Calculated properties

formula & space group & system & functional & remark & result & observed \\
\hline
Fe3Cu & Pm-3m, no. 221 & - & r²SCAN & doubtful: this method may have relaxed the cell to another structure than the given one & energy of formation 0.12 eV/atom & - \\
GeTa(PO4)3 & R3c & - & r²SCAN & - & energy of formation -2.45 eV/atom & - \\
W3Co2Cu3 & P-62m, no. 189 & - & GGA-PBEsol & - & calculated band gap 0.00 eV & - \\
Mo & Im-3m, no. 229 & +1.6% biaxial strain in the (110) plane & vdW-DF-cx & - & volume 15.7 Å³/atom & unstrained Mo (Im-3m): volume = 15.58 Å³/atom (diffraction) \\
Ba3PbTa2O9 & P-3m1, no. 164 & - & r²SCAN & - & field gradient Vzz (Pb) -11.5 ×10²¹ V/m²; field gradient's asymmetry (Pb) 0.00; field gradient Vzz (Ta) 9.02 ×10²¹ V/m²; field gradient's asymmetry (Ta) 0.00; quadrupole coupling size (Ta) 691 MHz; highest NQR line (Ta) 148 MHz & - \\
Zr2TiAuC & P4/mmm, no. 123 & - & r²SCAN & - & electrons per atom (filled shells, C 2p) 3.4; band centre from the Fermi level (filled shells, C 2p) -3.45 eV & - \\
hexagonal La2O3 & P-3m1, no. 164 & Hf–Hf defect pair (Hf(La)–Hf(La)) & r²SCAN & - & transition level above valence band (+2/0) 3.86 eV & - \\
AlTe & P-3m1, no. 164 & - & HSE & - & calculated band gap 1.51 eV & - \\
Li2Mn2OF6 & P-1, no. 2 & - & r2SCAN+U & - & mean electron mass 36.00 m_e & - \\
ilmenite CoTiO3 & - & - & HSE06+D3 & D3 may have made this false; the highest of several in any direction & LO phonon at Γ 790 cm⁻¹ & - \\
K2VBr6(111) & Fm-3m, no. 225 & 5.9 Å film & r2SCAN+D3(BJ)-ATM & doubtful: the run may have ended in a false, metastable or unconverged electronic or spin state & density of states within about 0.2 eV of the Fermi level 0.531 states/eV per atom; spin polarisation near the Fermi level 99.95 % & - \\
ZnIn2GeN4 & I-42m & - & r2SCAN + spin-orbit coupling & The undoped crystal's own electrons and holes change the coefficient by 10 μV/K or more up to 10¹⁹ per cm³ at 900 K, and the second set's often at heavier doping and lower temperature too. Those values hang on the gap, and on giving electrons and holes the same relaxation time. r2SCAN usually makes a gap too narrow. HSE06 gives these bands a gap of 1.54 eV & undoped conductivity over relaxation time (a, 600 K) 0.0042 ×10¹⁸ per Ω m s; undoped conductivity over relaxation time (a, 900 K) 0.099 ×10¹⁸ per Ω m s; undoped conductivity over relaxation time (c, 600 K) 0.0039 ×10¹⁸ per Ω m s; undoped conductivity over relaxation time (c, 900 K) 0.092 ×10¹⁸ per Ω m s & - \\
BaNb4O6 & P4/mmm, no. 123 & at 600 K & r²SCAN & - & frequency below which heat is carried (50%) 133 cm-1; frequency below which heat is carried (90%) 372 cm-1 & - \\
ScAlO3 & R-3, no. 148 & holes & r2SCAN + spin-orbit coupling & - & Seebeck coefficient at 900 K (doping 1e+18 per cm³) 912 μV/K; Seebeck coefficient at 900 K (doping 1e+19 per cm³) 714 μV/K; Seebeck coefficient at 900 K (doping 1e+20 per cm³) 516 μV/K; Seebeck coefficient at 900 K (doping 1e+21 per cm³) 318 μV/K & - \\
Zr2Ir3Si5 & Ibam, no. 72 & - & r²SCAN & - & states at the Fermi level 0.23 per eV per atom & - \\
Sr3Zn2Bi4 & C2/m, no. 12 & - & r2SCAN+rVV10 & - & volume 31.3 Å³/atom & - \\
LiMo3O4(PO4)3 & P-1, no. 2 & - & r2SCAN+U & - & hole mass (along a) 2.0 m_e & - \\
LaTm4OsTe4 & I4/mmm, no. 139 & - & r2SCAN+rVV10 & 4f levels left out & calculated band gap 0.00 eV & - \\
C7H9ClN4O4S & P-1, no. 2 & - & r2SCAN+rVV10 & - & electron mass (at 7° from [011]) 1.3 m_e; electron mass (at 6° from the normal to the bc plane) 3.1 m_e; electron mass (at 5° from [01−1]) 6.8 m_e & - \\
Mg2Cd2ZnS5 & P1 & P1 order with 55% unlike pairs & sX-LDA & - & calculated band gap 2.64 eV & - \\
MgO2 & Pa-3 & -3% biaxial strain in the (001) plane & HSE & - & lowest optical phonon at the zone centre (negative if imaginary) 217.2 cm⁻¹ & - \\
SrCaGaGeN & P21/m, no. 11 & holes & r2SCAN + spin-orbit coupling & The undoped crystal's own electrons and holes change the coefficient by 10 μV/K or more up to 10¹⁸ per cm³ at 300 K, up to 10¹⁹ at 600 K and up to 10²⁰ at 900 K, and the second set's often at heavier doping and lower temperature too. Those values hang on the gap, and on giving electrons and holes the same relaxation time. r2SCAN usually makes a gap too narrow. HSE06 gives these bands a gap of 0.49 eV & Seebeck coefficient at 600 K (doping 1e+18 per cm³) 129 μV/K; Seebeck coefficient at 600 K (doping 1e+19 per cm³) 190 μV/K; Seebeck coefficient at 600 K (doping 1e+20 per cm³) 141 μV/K; Seebeck coefficient at 600 K (doping 1e+21 per cm³) 35 μV/K & - \\
ordered Ga0.25Al0.75N & Cm, no. 8 & substitutional Si on the Al site (Si(Al)), site 2a at 0.5 0 0.5 & HSE & - & transition level above valence band (+1/0) 4.84 eV; transition level below conduction band (+1/0) 0.05 eV & - \\
MgZnTe2 & P-4m2 & Te vacancy & r2SCAN+rVV10 with HSE06 band edges & further charges may be stable & transition level above valence band (+2/0) 1.16 eV; transition level below conduction band (+2/0) 1.38 eV; transition level above valence band (0/-2) 2.14 eV; transition level below conduction band (0/-2) 0.41 eV & - \\